Computed values

crystal & symmetry & system & functional & remark & result & measured \\
\hline
Ba1 Cu1 Lu1 S3 & Cmcm, #63 & - & DFT-HSE06 & - & lattice thermal conductivity along the a axis at 300 K from the Boltzmann transport equation with HSE06 3.88 W m⁻¹ K⁻¹; κph,b (300 K, HSE06 BTE) 1.75 W m⁻¹ K⁻¹; c-axis κl at T = 300 K obtained by solving the BTE at the HSE06 level 2.12 W m⁻¹ K⁻¹; mean free path above which phonons carry half of the heat at 300 K (Boltzmann transport, HSE06) 20.0 nm; mean lattice contribution to the thermal conductivity at 300 K with all elements monoisotopic (Boltzmann equation, HSE06) 2.60 W m⁻¹ K⁻¹; fractional four-phonon scattering rate Γ4/Γ_tot of heat-carrying phonons at 300 K from the HSE06 Boltzmann transport equation (BTE) 15.2 % & - \\
Au1 Sc1 Se3 Sr1 & C2/m, #12 & - & DFT-r2SCAN & - & mean Sr Bader volume 19.0 Å3; mean Au Bader volume 24.8 Å3; mean Sc Bader volume 11.1 Å3; mean Se Bader volume 30.6 Å3 & - \\
Cl1 Mn1 O2 Sr1 & Cmcm, #63 & - & r2SCAN with spin–orbit coupling & - & MAE per unit volume 0.99 MJ/m³; E_MAE 0.57 meV per magnetic atom & - \\
Mg3 S4 Zn1 & P-43m, #215 & magnesium self-interstitial & DFT-HSE06 & further charges may be stable & transition level (2+/0) above Ev 3.31 eV; transition level (2+/0) below Ec 0.79 eV & - \\
Ge1 Mg1 Zn1 & P63/mmc, #194 & - & DFT-HSE06 & - & electronic DOS in a window of about ±0.2 eV centered on the Fermi energy 0.117 states/eV per atom & - \\
Ca3Al2Si2 & Immm & - & DFT-r2SCAN & - & plasma frequency ωp 2.6 eV; rms Fermi velocity √⟨v_F²⟩ 0.52 ×10⁶ m/s; logarithmic average phonon frequency ω_log 20 meV; root-mean-square phonon energy ħω_2 weighted by electron–phonon coupling 24 meV; λ⟨ω²⟩ 140 meV²; phonon energy ħω where cumulative λ(ω) reaches λ/2 21 meV & - \\
cubic trihafnium tetranitride & I-43d, #220 & uniaxially strained by -1.2% along [111] & HISS & - & calculated band-gap energy 2.4 eV & unstrained Hf3N4 (I-43d): band gap = 2.05 eV (soft X-ray absorption and emission spectroscopy) \\
Ge1 N1 Rh1 Sr1 & P4/nmm, #129 & - & DFT-r2SCAN & - & ε2 at 3 eV excluding the intraband (Drude) term 7.9; ε2 at 5 eV excluding the intraband (Drude) term 4.8 & - \\
Pt1 Rh1 Sn2 Zn3 & P63/mmc, #194 & - & DFT-r2SCAN & - & modulus of rigidity 42.8 GPa; Young's modulus 115 GPa; Poisson's ratio 0.35; crystallographic density Dx 9.77 g cm⁻³; bulk modulus 125 GPa; universal anisotropy 0.20 & - \\
Au1 Sc4 Zn3 & P4/mmm, #123 & - & DFT-r2SCAN & - & lightness (L*) 73; a* 2; b* coordinate in CIELAB colour space 4; colour coordinate C* (CIELAB) 4 & - \\
Cr1 F6 In1 V1 & P312, #149 & - & r2SCAN+U & - & mean net atomic charge of In from Bader analysis 1.00 e; mean net atomic charge of Cr from Bader analysis 2.03 e; mean net atomic charge of V from Bader analysis 1.63 e; mean net atomic charge of F from Bader analysis -0.78 e & - \\
Al1 Br3 N1 S1 & P21/c, #14 & - & r2SCAN+rVV10 & - & ΔE_hull 146 meV/atom; atomization energy per atom 3.37 eV per atom; crystallographic density Dx 3.22 g cm⁻³ & - \\
Be (0001) [P63/mmc] grown on IrF3 (0001) [R-3c] & - & - & r2SCAN+rVV10 & this method failed a lab check: work of separation & work of interfacial separation 5.06 J m⁻² & - \\
Hf1 Sc2 & C2/m, #12 & - & DFT-r2SCAN & - & total DOS at the Fermi energy calculated with SOC 0.78 per eV per atom; cohesive energy with SOC 4.67 eV per atom & - \\
BaBeSnO4 & Cm & - & DFT-HSE06 & - & calculated band-gap energy 4.5 eV & - \\
L12 CrPt3 & - & - & BLYP & - & μ_spin(Cr) 2.85 Bohr magnetons; μ_spin(Pt) 0.06 Bohr magnetons & ordered moment = 2.22 μB (for Cr, 300 K, ordered alloy), ordered moment = 0.27 μB (Cu3Au (L1_2) type, for Pt, 298 K, antiparallel to Cr moment, neutron diffraction) \\
tin(II) bromide iodide (SnIBr) & P3m1, #156 & - & r2SCAN+rVV10 & - & ΔE_hull 38 meV/atom; atomization energy per atom 2.78 eV per atom; crystallographic density Dx 4.86 g cm⁻³; energy of formation including the spin-orbit interaction -0.635 eV per atom & - \\
Ba2NH & R-3m & K on Ba's site & DD-RSH-CAM & further charges may be stable & triple donor level (3+/2+) above Ev 0.74 eV; triple donor level (3+/2+) below Ec 1.68 eV; transition level (2+/−) above Ev 1.56 eV; transition level (2+/−) below Ec 0.85 eV & - \\
Mg2 Pb1 Se3 & P21/m, #11 & - & DFT (LDA) & - & harmonic mean of the directional hole effective masses 0.616 m₀ & - \\
YZr2N3 & I4/mmm & interstitial Zn & DFT-r2SCAN & with one N atom pushed out of its site, with the framework broken & binding energy of a single interstitial Zn atom -6.66 eV & - \\
Ga in place of Si at the interface of CoSi2(111) on Si(111), type A & - & 1.95×10¹⁴ per cm² & DFT-HSE06 & the contact is strongly strained; an idealized interface; the same calculation in r2SCAN failed its lab check & interfacial segregation energy (Si bulk reference) -0.85 eV; energy of segregation to the interface from within CoSi2 -0.60 eV; site energy inside CoSi2 with respect to that inside Si -0.25 eV & - \\
Si–Te–Se glass (47 at.% Si, 27 at.% Te and 26 at.% Se) & - & - & r2SCAN+rVV10 & a learned potential made the glass & mass density ρm 3.73 g cm⁻³ & - \\
ZnV2O4 & I41/amd & Pb substituting for V, 1 in 8 & DFT-r2SCAN & - & electronic DOS in a window of about ±0.4 eV centered on the Fermi energy 0.410 states/eV per atom; spin polarization ratio near the Fermi energy -23.21 %; cell spin magnetic moment 0.448 Bohr magnetons; maximum local spin moment 1.762 Bohr magnetons & - \\
Mn1 Ru3 & Pmmn, #59 & biaxial ε∥ = -2.4%, (001) plane & DFT-r2SCAN & - & cell length a 4.083 Å; lattice constant b 5.192 Å; cell length c 4.698 Å; crystallographic density Dx 11.94 g cm⁻³; average nearest-neighbor distance 2.529 Å; shortest Mn–neighbor distance in the first coordination shell 2.519 Å & - \\